{"formula": "Ca2Pt2Cu", "sg": "#71", "xc": "r2SCAN", "unscreened free-electron (Drude) plasma energy [eV]": 4.52, "lowest of the three principal unscreened plasma energies [eV]": 3.73, "lowest plasmon energy ħω_pl [eV]": 9.06, "localized surface plasmon resonance quality factor −ε_1/ε_2 at 633 nm": 0.07, "fraction of incident sunlight absorbed by an opaque specimen [%]": 48, "visible transmittance T_vis at a film thickness of 10 nm [%]": 40}
{"formula": "Sr9Bi3N2", "sg": "#164", "xc": "r²SCAN+rVV10", "interstitial electron count per f.u.": 0.81}
{"formula": "P21/m HfTe3(001) on Fm-3m Cu(100)", "xc": "r²SCAN+rVV10", "work per unit area to separate the interface into two free surfaces [J m-2]": 1.28, "shortest interatomic distance across the interface [Å]": 2.56, "work function difference (film minus the substrate) [eV]": 0.331}
{"formula": "Ba4MgSn", "sg": "#123", "xc": "HISS", "lowest optical-branch frequency at the BZ center (negative for an imaginary mode) [cm⁻¹]": 24.74}
{"formula": "MgAs2O6", "sg": "#162", "case": "temperature: 300", "xc": "r2SCAN", "maximum directional lattice thermal conductivity at 300 K from the Boltzmann transport equation with r2SCAN [W/m-K]": 24.70, "Tr(κ_L)/3 of the isotopically pure material at 300 K (BTE, r2SCAN functional) [W/m-K]": 19.75, "four-phonon contribution to the total scattering rate of heat-carrying phonons at 300 K (BTE, r2SCAN) [%]": 4.3, "MFP below which phonons contribute 50% of κ_lat at 300 K (r²SCAN, BTE) [nm]": 45.4, "phononic thermal conductivity κ_ph parallel to the crystallographic a axis at 300 K from the BTE at the r2SCAN level [W/m-K]": 24.70, "b-axis lattice thermal conductivity at 300 K from the Boltzmann transport equation with r2SCAN [W/m-K]": 24.70}
{"formula": "baddeleyite-type HfO2(001) with a Ca(001) overlayer", "xc": "r²SCAN+rVV10 with HSE06 band edges", "electron injection barrier [eV]": 0.96}
{"formula": "V2Rh9Cu", "sg": "P4/mmm", "xc": "r2SCAN", "magnetic moment [μ_B/atom]": 0.0}
{"formula": "C24H32O5", "sg": "#1", "xc": "r²SCAN+rVV10", "m_e* (DOS) [m_0]": 6.8, "300 K effective density of conduction-band states N_C [per cm³]": 4.5e+20, "energy difference between the first and second conduction bands [eV]": 0.53, "hole eff. mass [m_0]": 24, "m*_DOS,h [m_0]": 11, "valence band effective density of states N_v at 300 K [per cm³]": 9.1e+20}
{"formula": "FePt5", "sg": "#38", "xc": "r2SCAN", "ρ × λ (worst axis) [×10⁻¹⁶ Ω m²]": 12.5, "degree of transport spin polarisation [%]": 19}
{"formula": "MgTiO(BO3)", "sg": "#26", "xc": "r²SCAN+U shifted to the HSE06 gap", "energy at which direct absorption first reaches 1 per micrometre [eV]": 2.99, "calculated absorption onset energy minus bandgap [eV]": 0.07, "energy at which direct absorption first reaches 10 per micrometre [eV]": 4.89, "α_direct at λ = 589 nm [per μm]": 0.00, "ideal solar conversion efficiency of a 0.5 micron thick PV cell without phonon-assisted absorption [%]": 3.4}
{"formula": "VB3", "sg": "C2/m", "xc": "HSE06", "N(E) within ~0.2 eV of E_F [states/eV per atom]": 0.137}
{"formula": "V10CuAu", "sg": "#12", "xc": "PET-OMAD-S (machine-learned potential)", "S-wave velocity of the polycrystalline material [km s⁻¹]": 2.773, "θ_D from the mean sound velocity [K]": 393.2}
{"formula": "sulvanite-type Cu3VSe4(100) with a tetragonal LaCuOS(001) overlayer", "xc": "r²SCAN+rVV10", "shortest interatomic distance across the interface [Å]": 2.24}
{"formula": "SrYF5", "sg": "#15", "case": "Mg substituting for Y", "xc": "DD-RSH-CAM", "remark": "further charges may be stable", "E(1-/0) - E_VBM [eV]": 4.17, "E_CBM - E(1-/0) [eV]": 9.01}
{"formula": "In4NP3", "sg": "#38", "xc": "r2SCAN", "mean atomic volume [Å^3/atom]": 23}
{"formula": "Ba2IrPt3Sb4", "sg": "#115", "xc": "r2SCAN", "occupation n_5s per Sb atom": 1.7, "DOS-weighted average of E − E_F over occupied Sb 5s states [eV]": -9.95, "occupation n_5p per Sb atom": 3.6, "DOS-weighted average of E − E_F over occupied Sb 5p states [eV]": -3.85}
{"formula": "AlSiO3", "sg": "#162", "xc": "r2SCAN", "per-axis rms displacement of Al atoms from equilibrium at 298 K [Å]": 0.059, "per-axis rms displacement of Si atoms from equilibrium at 298 K [Å]": 0.054, "per-axis rms displacement of O atoms from equilibrium at 298 K [Å]": 0.064}
{"formula": "MnNi14As", "sg": "P4/mmm", "xc": "r²SCAN+SOC", "spin-only saturation magnetization μ₀M_s [T]": 0.83}
{"formula": "BSe", "sg": "P-3m1", "xc": "HSE06+BSE", "lowest direct exciton binding energy [eV]": 0.261, "optical gap (lowest bright exciton) [eV]": 3.637, "strong-absorption onset (α = 10 μm⁻¹) [eV]": 3.502, "589 nm reflectivity [%]": 23.66, "real refractive index (589 nm)": 2.894}
{"formula": "Fm-3m LaS(100) on I4/mmm La2O2Te(103)", "xc": "r²SCAN+rVV10", "remark": "this method failed a lab check: work of separation", "work per unit area to separate the interface into two free surfaces [J m-2]": 0.984}
{"formula": "K2MnCrCl6", "sg": "#87", "xc": "r²SCAN+SOC", "anisotropy constant K [MJ/m³]": 0.12, "magneto-crystalline anisotropy energy E_MCA [meV per magnetic atom]": 0.088}
{"formula": "(010)-oriented SrAu2SnS4 surface", "sg": "#23", "case": "AuS2-terminated, with SrSn beneath", "xc": "r²SCAN+rVV10", "surface energy [J m-2]": 0.5}
{"formula": "PbF2", "sg": "#225", "xc": "PBE0", "calculated direct gap E_g^dir [eV]": 6.59, "observed": "band gap 5.84 eV (298 K, reflectance)"}
{"formula": "Zr2Ni2Zn", "sg": "#127", "xc": "r2SCAN", "distance between nearest nickel atoms [Å]": 2.49, "first-neighbor distance r(Zr–Ni) [Å]": 2.57, "first-neighbor distance r(Ni–Zn) [Å]": 2.76}